With MACE-MPA-0 (machine-learned potential), we obtain for Pt6CrMo (P4/mmm) (+2% biaxial strain parallel to (100)) a volume of 15.7 Å³/atom. Calculations on Pt7Ni4Fe (P-1) with DFT-r2SCAN yield a states at the Fermi level of 0.82 per eV per atom. With DFT-r2SCAN, we obtain for Al2LaBaGe (Cmcm) a states at the Fermi level per eV per atom of its element (Ba 5d) of 0.40, a states at the Fermi level per eV per atom of its element (La 5d) of 0.68, a states at the Fermi level per eV per atom of its element (La 4f) of 0.062, a states at the Fermi level per eV per atom of its element (Al 3p) of 0.27, a states at the Fermi level per eV per atom of its element (Ge 4s) of 0.005 and a states at the Fermi level per eV per atom of its element (Ge 4p) of 0.14. With DFT-r2SCAN, we obtain for Sn2Pb2Zr9C6 (C2/m) a density of 7.87 g/cm³, an energy above competing phases of 39 meV/atom, a cohesive energy of 6.58 eV/atom and a states at Fermi level of 0.27 per eV per atom. Calculations on Ce2Ge3O9 (P-1) with r²SCAN+U yield an elastic constant (C44) of 72.3 GPa, an elastic constant (C55) of 63.6 GPa, an elastic constant (C66) of 65.8 GPa, an elastic constant (C14) of -6.7 GPa, an elastic constant (C15) of 0.2 GPa and an elastic constant (C16) of 7.9 GPa. With DFT-r2SCAN, we obtain for GaAuMg3 (C2/m) a resistivity times mean free path along worst axis of 21.9 ×10⁻¹⁶ Ω m². Calculations on Cu2Pt7Ba3 (R-3m) with DFT-r2SCAN yield a unscreened plasma energy of free electrons of 2.76 eV, a least unscreened plasma energy over polarisations of 1.86 eV, a lowest plasmon of 11.73 eV, a plasmonic quality −ε1/ε2 at 633 nm of 0.08, a sunlight absorbed by an opaque piece of 45 % and a daylight through a 10 nm film of 21 %. When unstrained Ti3Sr4O10 (I4/mmm) is measured, the electronic permittivity is 4.7 (powder, infrared reflectivity fit). With DFT-PBEsol, we obtain for Ruddlesden–Popper Ti3Sr4O10 (-1.6% biaxial strain parallel to (110)) a lowest optical phonon at the zone centre (negative if imaginary) of 37.79 cm⁻¹, a mean electronic relative permittivity of 5.653 and a long-wavelength refractive index (mean over directions) of 2.378. With TM, we obtain for CuYO3 (Pm-3m) a density of states within about 0.2 eV of the Fermi level of 0.207 states/eV per atom. With DFT-r2SCAN, we obtain for Pt3RhSc2Si4 (P-4m2) an interband ε2 (3 eV) of 15 and an interband ε2 (5 eV) of 7.8. With DFT-r2SCAN, we obtain for Ni5ScAs (P4/mmm) an electrons per atom (filled shells, As 4p) of 3.9 and a band centre from the Fermi level (filled shells, As 4p) of -5.41 eV. With DFT-r2SCAN, we obtain for ZnIr4Y5 (P4/mmm) a permittivity at 633 nm (ε1) of -8.8 and a permittivity at 633 nm (ε2) of 10. With r²SCAN+rVV10, we obtain for CdSrCs2I6 (P-3m1) an energy above competing phases of 27 meV/atom. Calculations on Rb4HgP2 (R-3m) (on the lattice of K4HgP2) with DFT-PBEsol yield a calculated smallest direct gap of 1.222 eV. Calculations on aluminum diboride (AlB2) (P6/mmm) (temp. 600 K) with DFT-r2SCAN yield a median speed (heat carriers along the best direction) of 6.9 km/s and a median lifetime (heat carriers along the best direction) of 0.58 ps. Calculations on Bi2MgPtO6 (P21/c) with DFT-r2SCAN yield an elastic constant (C11) of 203 GPa, an elastic constant (C12) of 76.4 GPa, an elastic constant (C13) of 51.2 GPa, an elastic constant (C22) of 158 GPa, an elastic constant (C23) of 67.0 GPa and an elastic constant (C33) of 179 GPa. Calculations on Al4Ir2NiLa (R-3m) with DFT-r2SCAN yield an electrons per atom (filled shells, Ir 5d) of 8.2, a band centre from the Fermi level (filled shells, Ir 5d) of -3.33 eV, an electrons per atom (filled shells, Al 3p) of 2.1 and a band centre from the Fermi level (filled shells, Al 3p) of -4.00 eV. With GW (G0W0@r²SCAN), we obtain for Ag3Na3Sb2 (R-3m) a calculated band gap of 0.70 eV. With DFT-r2SCAN, we obtain for chalcopyrite cadmium silicon phosphide (temp. 600 K) a cubic forces at classical thermal displacements percent of harmonic of 24, a four phonon percent of heat carrying phonons scattering of 20 and a tunnelling percent of conductivity of 3. With DFT-r2SCAN, we obtain for Rb3EuB2O6 (Pnnm) a magnetisation of 0.36 T. Calculations on AlGaPt2Mg4 (P-6m2) with DFT-r2SCAN yield an electrons per atom (filled shells, Al 3p) of 2.9 and a band centre from the Fermi level (filled shells, Al 3p) of -2.97 eV. With OFR2, we obtain for Sn7Si2C3 (Cm) a calculated band gap of 0.00 eV. With DFT-r2SCAN, we obtain for BiTi3 (Cmcm) a states at the Fermi level per eV per atom of its element (Ti 3d) of 1.06, a states at the Fermi level per eV per atom of its element (Bi 6s) of 0.009 and a states at the Fermi level per eV per atom of its element (Bi 6p) of 0.11. With DFT-r2SCAN, we obtain for Ta3C (Pmmn) a mean Bader charge (Ta) of 0.68 e and a mean Bader charge (C) of -2.04 e. Calculations on Zn11Mg2 (Pm-3) with DFT-r2SCAN yield a bulk modulus of 83 GPa. With HSE06+D3(BJ), we obtain for phosphorus incorporated on the sulfur sublattice (P_S) (site 4 of 7) in ZrHf3S7Te (P3m1) (1 of 28 replaced) a substitution energy of 3.08 eV. With DFT-PBEsol, we obtain for PbPd2Lu2Li2Si (R3m) a mean electron effective mass of 0.38 m_e. Calculations on a neutral tin-site vacancy (V_Sn) in SnIn4S4 (Pa-3) (in the tin-rich limit) with r²SCAN+rVV10 yield a change of net moment of 0.0 μB. With DFT-r2SCAN, we obtain for BeZnTe2 (I-42d) a refractive indices for light polarised (across c) of 2.731 and a refractive indices for light polarised (along c) of 2.699. With DFT-HSE06, we obtain for lithium incorporated on the zinc sublattice (Li_Zn) in ZnBa2Sb2 (Ibam) a transition level above valence band (0/-1) of 0.02 eV and a transition level below conduction band (0/-1) of 0.78 eV. With PBE0, we obtain for TiCu2MgTe4 (Fmm2) a calculated band gap of 2.03 eV. With DFT-r2SCAN, we obtain for PdBaSb2 (Cmcm) a resistivity at 300 K (a) of 31 μΩ cm, a resistivity at 300 K (b) of 100 μΩ cm and a resistivity at 300 K (c) of 24 μΩ cm.